With r²SCAN, we obtain for Cs2U2O7 (space group C2/m) a r²SCAN bandgap excluding SOC of 1.93 eV. With r²SCAN, we obtain for RhPtSn4 (space group P4/mmm) a small-sphere absorption in water over the 400–700 nm range of 14 μm²/μm³ and a small-sphere absorption in water over the 700–1350 nm range of 6.5 μm²/μm³. Calculations on CaMgGa (space group P-62m) with r²SCAN yield a plasma energy ħω_p of 4.1 eV, a root mean square electron velocity on the Fermi surface of 0.52 ×10⁶ m/s, a total DOS at the Fermi level (both spins) of 0.59 per eV per atom, a dimensionless electron–phonon coupling (EPC) strength λ of 0.36, a transport EPC parameter of 0.40 and a λ_tr-weighted median phonon energy of 14 meV. With r2SCAN+rVV10, we obtain for MnP2S6 (space group C2) (temperature: 600 K) a κ_L along a in a single 100 nm grain of 4.6 W/m·K, a lattice thermal conductivity κ_L of an individual 100 nm crystallite along the b axis of 4.5 W/m·K and a c-axis lattice thermal conductivity of a single 100 nm grain of 1.1 W/m·K. With r2SCAN+rVV10, we obtain for Cu (111) on an orthorhombic perovskite-structured CaZrO3 (001) substrate (remark: this method failed a lab check: a work of adhesion's change between two substrates) a work of separation of 1.06 J m⁻², an adhesion energy W_ad (capped at twice the metal's surface energy) of 1.06 J m⁻² and an equilibrium contact angle of 115 degrees. Calculations on Ca2VO4 (space group Pbam) (spins ferromagnetic) with LDA yield a magnetic moment per atom of 0.14 Bohr magnetons per atom. With r²SCAN, we obtain for CuGaSnSe4 (space group I-4) a shear modulus of 23 GPa and a Young's modulus E of 58 GPa. Calculations on Sc2RhSn (space group P4/mmm) with r²SCAN yield a mean atomic volume of 19.6 Å^3/atom. With HSE, we obtain for Be on Ga's site next to a vacancy of Ga in beta-Ga2O3 (space group C2/m) (remark: Be_Ga–v_Ga(+1) can rearrange into a lower defect; a lower state of Be_Ga–v_Ga(+1) may be missing; Be_Ga–v_Ga(0) can rearrange into a lower defect; Be_Ga–v_Ga can rearrange into a lower defect) an E(+1/0) - E_VBM of 1.63 eV and an E_CBM - E(+1/0) of 2.56 eV. Experimentally, IrSi (Pnma) has a volume of 13.99 Å³/atom (diffraction). Calculations on MnP-type IrSi (space group Pnma) with HSE yield a mean atomic volume of 13.9 Å^3/atom. Calculations on Cu4TiTeSe3 (space group R3m) with r2SCANh yield a formation energy from the elements of -0.57 eV per atom. With r2SCAN+rVV10, we obtain for SrIr (space group R-3m) an energy cost of exfoliation per unit area (ΔE_exf) of 38.4 meV Å⁻², an energy per atom required to isolate a layer from the bulk of 154 meV/atom, a N(E_F) of the monolayer of 0.71 per eV per atom, a Φ_monolayer of 2.76 eV and a net magnetic moment of the monolayer of 0.82 μB per formula unit. With r²SCAN, we obtain for yttrium oxysulfate (space group C2/c) (temperature: 300 K) a median free path ℓ of the phonons that carry heat of 11 nm, a κ-weighted median phonon speed of 2.8 km/s and a median τ of heat-carrying phonons of 3.9 ps. Experiment gives Al2O3 (R-3c) a transverse speed of sound of 6200 m/s, or 6.2 km/s (ceramic, 293 K, 99.8% Al2O3, 0.2% MgO, 96% dense) and a Debye temperature of 1026 K (from elastic constants, from Voigt-Reuss-Hill speeds of measured elastic constants). Experiment gives Al2O3 (corundum, R-3c) a longitudinal speed of sound of 10.52 km/s (ceramic). With r²SCAN, we obtain for bixbyite Al2O3 (space group Ia-3) a bulk modulus divided by modulus of rigidity of 1.65, a longitudinal speed of sound of 10.5 km/s, a v_t of 6.06 km/s, a mean sound velocity v_m of 6.73 km/s, a Debye temperature θ_D of 972 K and a κ_ph,min of 3.0 W/m·K. Calculations on interstitial Cu in Cu2HfTe3 (space group C2/m) (in the growth that favours it most) with r2SCAN with HSE06 band edges yield a formation energy in the +1 charge state with the Fermi level at the valence band maximum of 0.56 eV, a formation energy in the 0 charge state with the Fermi level at the valence band maximum of 1.05 eV and a formation energy in the -1 charge state with the Fermi level at the valence band maximum of 2.38 eV. With HSE, we obtain for HfPdNi2Si4 (space group Pm) a calculated E_gap of 0.00 eV. Calculations on MgFeRh (space group P4/nmm) with r²SCAN yield an average atomic basin volume of magnesium from Bader analysis of 7.5 Å3, an average atomic basin volume of iron from Bader analysis of 11.4 Å3 and an average atomic basin volume of rhodium from Bader analysis of 26.2 Å3. With r2SCAN+rVV10, we obtain for RbAgBiCl6 (space group C2) an average electron effective mass of 20.00 m_0. Calculations on Ca2Co2SiC (space group Immm) with r²SCAN yield an average atomic basin volume of calcium from Bader analysis of 13.9 Å3, an average atomic basin volume of cobalt from Bader analysis of 18.2 Å3, an average atomic basin volume of silicon from Bader analysis of 22.4 Å3 and an average atomic basin volume of carbon from Bader analysis of 14.7 Å3. Calculations on a (10-10)-oriented Sr2In3GaAs4 surface (space group P3m1) with r²SCAN (remark: may be polar) yield a specific surface energy of 0.65 J m⁻². With r2SCAN with HSE06 band edges, we obtain for Mo_V in Ca2BiVO6 (space group Cmc21) a zero-phonon energy for hole capture at a centre of charge 0 of 2.86 eV, a Franck-Condon shift d_FC for capture of a hole by a center of charge 0 of 1.27 eV, a mean phonon energy of the q → q + 1 hole-capture transition with q = 0 of 64 meV, a lower-bound estimate of the Huang–Rhys parameter S for hole trapping in charge state 0 of 19.8, a classical NMP hole-capture barrier (initial charge state 0) of 0.50 eV and a photoluminescence peak energy for radiative recombination of a valence-band hole with the defect in charge state 0 of 1.59 eV. With HSE, we obtain for Lu3TaO7 (space group Cmcm) a high-frequency dielectric constant of 4.14, a refractive index n of 2.04, a Δn of 0.010, an optical reflectivity at photon energies below E_g of 0.116 and an electronic polarizability volume of 16.8 Å³ per formula unit. With r²SCAN, we obtain for Hf5Ir3 (space group P63/mcm) a N(E) within ~0.4 eV of E_F of 0.823 states/eV per atom. With r²SCAN, we obtain for La2NiZn (space group P21/m) an elastic tensor component C11 of 49.7 GPa, an elastic tensor component C12 of 27.9 GPa, an elastic tensor component C13 of 33.9 GPa, an elastic tensor component C22 of 66.0 GPa, an elastic tensor component C23 of 26.9 GPa and an elastic tensor component C33 of 50.8 GPa. With r²SCAN, we obtain for BaCuSn2S4 (space group Cmcm) a calculated E_gap of 0.00 eV. Calculations on neutral V_Mg in ordered Mg0.75Cd0.25Te (space group P-43m) (Mg-rich chemical potentials) with r2SCAN+rVV10 yield a variation of the total magnetic moment of 0.0 Bohr magnetons. With r²SCAN, we obtain for LaMgIrIn3 (space group Pmma) a density of states at the Fermi level with spin-orbit coupling of 0.42 per eV per atom. With r²SCAN, we obtain for Sr2LaIrO6 (space group R-3) a shear modulus of 40.0 GPa, a Young's modulus E of 109 GPa, a lateral contraction ratio ν of 0.36, a D_calc of 6.75 g/cm3, a bulk modulus −V(∂P/∂V) of 128 GPa and a universal anisotropy of 1.9. With r2SCAN+U, we obtain for MgVO2 (space group P4/mmm) (temperature: 300) (remark: without scattering by spins) a largest principal value of the r2SCAN+U BTE lattice thermal conductivity tensor at 300 K of 41.00 W/m·K, an average κ_L at 300 K without isotope scattering (r2SCAN+U, phonon BTE) of 35.17 W/m·K, an a-axis lattice thermal conductivity κ_lat at 300 K (r2SCAN+U, phonon BTE) of 41.00 W/m·K, a b-axis κ_L at 300 K from the phonon BTE with r2SCAN+U of 41.00 W/m·K and a r²SCAN+U Boltzmann transport lattice thermal conductivity κ_lat along [001] at 300 K of 21.43 W/m·K. With GGA-PBEsol, we obtain for Zr2Ta3C4Bi2 (space group P-3m1) a formation energy from the elements of -0.65 eV per atom. With r2SCAN+rVV10, we obtain for GeI2 (space group P63mc) (remark: without LO-TO splitting) a highest phonon wavenumber at q = 0 (without LO–TO splitting) of 189 cm-1. With r²SCAN, we obtain for CaGaN (space group P4/nmm) a formation energy from the elements of -0.86 eV per atom.